{"compound": "Ca2Ni5Zn12", "space_group": "R-3m, no. 166", "method": "r2SCAN", "hull distance [meV/atom]": 33, "energy of cohesion [eV per atom]": 2.63, "electronic DOS g(E_F) [per eV per atom]": 0.47, "Sommerfeld constant without mass enhancement [mJ/(mol K²)]": 21.1, "density [g/cm³]": 6.94}
{"compound": "CoFe2", "space_group": "P-3m1, no. 164", "method": "r2SCAN", "hull distance [meV/atom]": 49, "energy of cohesion [eV per atom]": 4.80, "electronic DOS g(E_F) [per eV per atom]": 0.35, "Sommerfeld constant without mass enhancement [mJ/(mol K²)]": 2.49, "density [g/cm³]": 8.24}
{"compound": "C3GdNa3O9", "space_group": "Ama2, no. 40", "method": "r2SCAN", "heat capacity at 50 K and constant volume [J/(mol K)]": 53, "heat capacity at 100 K and constant volume [J/(mol K)]": 141, "heat capacity at 200 K and constant volume [J/(mol K)]": 222, "heat capacity at 298 K and constant volume [J/(mol K)]": 264, "heat capacity at 600 K and constant volume [J/(mol K)]": 336, "heat capacity at 1000 K and constant volume [J/(mol K)]": 371}
{"compound": "CePdGe", "space_group": "Pnma", "method": "r2SCAN", "hull distance [meV/atom]": 0.0, "energy of cohesion [eV per atom]": 4.97, "electronic DOS g(E_F) [per eV per atom]": 0.72, "Sommerfeld constant without mass enhancement [mJ/(mol K²)]": 5.10, "density [g/cm³]": 8.39}
{"compound": "RuAl2", "space_group": "Fddd", "system": "at 8 GPa", "method": "LDA", "minimum optical phonon frequency ω_min at the Γ point (imaginary modes negative) [cm⁻¹]": 146.7, "orientation-averaged linear thermal expansion coefficient α_L(300 K) [ppm/K]": 6.453, "mode-averaged Grüneisen parameter at T = 300 K": 1.597, "C_p at 300 K [J/(mol K)]": 63.39, "entropy at 298.15 K [J/(mol K)]": 60.39, "measured": "RuAl2 (orthorhombic TiSi2 type, Fddd) at ambient pressure: heat capacity 62.01 J/(mol K) (ceramic, 300 K, laser flash)"}
{"compound": "BaGa2LaPd2", "space_group": "P-3m1, no. 164", "method": "PBEsol+DMFT", "electronic heat capacity coefficient [mJ/(mol K²)]": 10.116}
{"compound": "Bi2ClLuO4", "space_group": "P4/mmm, no. 123", "method": "r2SCAN", "S_vib(50 K) [J/(mol K)]": 24.8, "S_vib(100 K) [J/(mol K)]": 73.6, "S_vib(200 K) [J/(mol K)]": 156.8, "S_vib(298 K) [J/(mol K)]": 220.0, "S_vib(600 K) [J/(mol K)]": 347.2, "S_vib(1000 K) [J/(mol K)]": 446.4}
{"compound": "non-crystalline Zr13Ti11.7Si8.7O66.7", "method": "r²SCAN+rVV10", "remark": "a learned potential made the glass", "vibrational contribution to the entropy at 300 K [k_B per atom]": 2.03, "ZPVE [meV/atom]": 80.2}
{"compound": "tetragonal strontium magnesium molybdenum oxide (Sr2MgMoO6)", "method": "r2SCAN", "heat capacity at 50 K and constant volume [J/(mol K)]": 37, "heat capacity at 100 K and constant volume [J/(mol K)]": 90, "heat capacity at 200 K and constant volume [J/(mol K)]": 160, "heat capacity at 298 K and constant volume [J/(mol K)]": 196, "heat capacity at 600 K and constant volume [J/(mol K)]": 233, "heat capacity at 1000 K and constant volume [J/(mol K)]": 243}
{"compound": "BaF11LiZr2", "space_group": "I4/m, no. 87", "method": "r2SCAN", "heat capacity at 50 K and constant volume [J/(mol K)]": 56, "heat capacity at 100 K and constant volume [J/(mol K)]": 142, "heat capacity at 200 K and constant volume [J/(mol K)]": 261, "heat capacity at 298 K and constant volume [J/(mol K)]": 314, "heat capacity at 600 K and constant volume [J/(mol K)]": 357, "heat capacity at 1000 K and constant volume [J/(mol K)]": 368}
{"compound": "SrCuSe2", "space_group": "Cmcm", "system": "-2.4% biaxial strain in the (001) plane", "method": "PBEsol+DMFT", "electronic heat capacity coefficient [mJ/(mol K²)]": 1.128}
{"compound": "GaN3Ra3", "space_group": "P63/m, no. 176", "method": "r²SCAN+rVV10", "hull distance [meV/atom]": 0.0, "energy of cohesion [eV per atom]": 3.79, "electronic DOS g(E_F) [per eV per atom]": 0.02, "Sommerfeld constant without mass enhancement [mJ/(mol K²)]": 0.35, "density [g/cm³]": 7.64, "DFT+SOC formation energy [eV per atom]": -0.593}
{"compound": "Ti6CoS2", "space_group": "P-62m", "method": "PBEsol+DMFT", "electronic heat capacity coefficient [mJ/(mol K²)]": 17.604}
{"compound": "Cl8Co2K3", "space_group": "P-1, no. 2", "method": "r²SCAN+U+rVV10", "hull distance [meV/atom]": 61, "electronic DOS g(E_F) [per eV per atom]": 0.51, "Sommerfeld constant without mass enhancement [mJ/(mol K²)]": 15.5, "density [g/cm³]": 2.42}
{"compound": "In2Pt3Ti", "space_group": "P4/mmm, no. 123", "method": "PBEsol+DMFT", "electronic heat capacity coefficient [mJ/(mol K²)]": 5.100}
{"compound": "Co2NTi6", "space_group": "P21/c, no. 14", "method": "r2SCAN", "hull distance [meV/atom]": 99, "energy of cohesion [eV per atom]": 5.27, "electronic DOS g(E_F) [per eV per atom]": 0.74, "Sommerfeld constant without mass enhancement [mJ/(mol K²)]": 15.66, "density [g/cm³]": 5.47}
{"compound": "Ga3TiO6", "space_group": "C2/m", "method": "PET-MAD, harmonic, at constant volume, on a structure that the potential relaxed and DFT didn't", "MLIP harmonic C_V(298 K) [J/(mol K)]": 187}
{"compound": "Co2Ni9As", "space_group": "P4/mmm", "system": "-2.4% biaxial strain in the (001) plane", "method": "PBEsol+DMFT", "electronic heat capacity coefficient [mJ/(mol K²)]": 221.4}
{"compound": "AgCrGa2Rh4", "space_group": "P4/mmm, no. 123", "method": "r2SCAN", "hull distance [meV/atom]": 73, "energy of cohesion [eV per atom]": 4.60, "electronic DOS g(E_F) [per eV per atom]": 0.33, "Sommerfeld constant without mass enhancement [mJ/(mol K²)]": 6.24, "density [g/cm³]": 10.52}
{"compound": "ordered In0.5Ga1.5S3", "space_group": "P-31m, no. 162", "method": "PET-MAD, harmonic, at constant volume, on a structure that the potential relaxed and DFT didn't", "MLIP harmonic C_V(298 K) [J/(mol K)]": 112.5}
{"compound": "Ga3Ti4", "space_group": "P63/m, no. 176", "method": "r2SCAN", "hull distance [meV/atom]": 130, "energy of cohesion [eV per atom]": 4.28, "electronic DOS g(E_F) [per eV per atom]": 0.58, "Sommerfeld constant without mass enhancement [mJ/(mol K²)]": 9.52, "density [g/cm³]": 5.95}
{"compound": "AlMg7", "space_group": "I4/mmm, no. 139", "method": "r2SCAN", "hull distance [meV/atom]": 23, "energy of cohesion [eV per atom]": 1.93, "electronic DOS g(E_F) [per eV per atom]": 0.36, "Sommerfeld constant without mass enhancement [mJ/(mol K²)]": 6.80, "density [g/cm³]": 1.89}
{"compound": "La2ZnRuO6", "space_group": "R-3", "method": "r2SCAN", "S_vib(50 K) [J/(mol K)]": 21, "S_vib(100 K) [J/(mol K)]": 70, "S_vib(200 K) [J/(mol K)]": 166, "S_vib(298 K) [J/(mol K)]": 242, "S_vib(600 K) [J/(mol K)]": 399, "S_vib(1000 K) [J/(mol K)]": 522}
{"compound": "C4TaTi4", "space_group": "I4/m, no. 87", "method": "r²SCAN+DMFT at 600 K with a fixed double counting", "magnetic-ion character at the poorer band edge in DMFT, set to 0 if gapless or if a wide band determines the gap [%]": 0.00, "electronic heat capacity coefficient by DMFT [mJ/(mol K²)]": 8.73}
{"compound": "As5LaSi3", "space_group": "Cmcm, no. 63", "method": "PET-MAD, harmonic, at constant volume, on a structure that the potential relaxed and DFT didn't", "MLIP harmonic C_V(298 K) [J/(mol K)]": 202.5}
{"compound": "Co3Ir2PtTi2", "space_group": "C2/m, no. 12", "method": "PBEsol+DMFT", "electronic heat capacity coefficient [mJ/(mol K²)]": 26.760}
{"compound": "Cs3Pa2S7", "space_group": "Cmmm, no. 65", "method": "r²SCAN+rVV10", "hull distance [meV/atom]": 56, "energy of cohesion [eV per atom]": 4.81, "electronic DOS g(E_F) [per eV per atom]": 0.45, "Sommerfeld constant without mass enhancement [mJ/(mol K²)]": 12.6, "density [g/cm³]": 4.88, "DFT+SOC formation energy [eV per atom]": -1.685}
{"compound": "Co2Al2PbSi", "space_group": "Imma", "system": "on the lattice of Co2Al2SiGe", "method": "PBEsol+DMFT", "electronic heat capacity coefficient [mJ/(mol K²)]": 9.012}
{"compound": "GdInRh2", "space_group": "P4/mmm, no. 123", "method": "r2SCAN", "hull distance [meV/atom]": 0.0, "energy of cohesion [eV per atom]": 5.09, "electronic DOS g(E_F) [per eV per atom]": 0.18, "Sommerfeld constant without mass enhancement [mJ/(mol K²)]": 1.68, "density [g/cm³]": 10.95}
{"compound": "Ga9Rh2Sc3", "space_group": "Immm, no. 71", "method": "a learned potential, quasi-harmonic to first order, at constant pressure, without any electrons' part, on a structure that the potential relaxed and DFT didn't", "constant-pressure heat capacity at 300 K from a machine-learning potential [J/(mol K)]": 336}
{"compound": "NiBi2 with 1 of 8 Ni atoms replaced by Co", "method": "r2SCAN", "ΔV/V on formation from the elements [%]": -13.87, "Δ_fH [eV/atom]": 0.0478, "energy relative to competing phases [eV/atom]": 0.0478}
{"compound": "Ca2HgS4Zn", "space_group": "I-4, no. 82", "method": "harmonic phonons in HSE06 (as a correction to r²SCAN's)", "lattice vibrational entropy at 298 K from HSE06 harmonic phonons [J/(mol K)]": 277.6, "harmonic vibrational specific heat C_v at T = 298 K calculated with HSE06 [J/(mol K)]": 184.8, "first phononic band gap edge ratio ω_top/ω_bottom from HSE06 (1 when there is no gap)": 1.17, "HSE06 hybrid-functional frequency of the top Gamma-point mode excluding the LO shift [cm⁻¹]": 290, "HSE06 imaginary soft-mode frequency (most negative value, 0 if none) [cm⁻¹]": 0, "wavenumber of the lowest-lying q = 0 optical phonon at the HSE06 level (negative for an unstable mode) [cm⁻¹]": 56}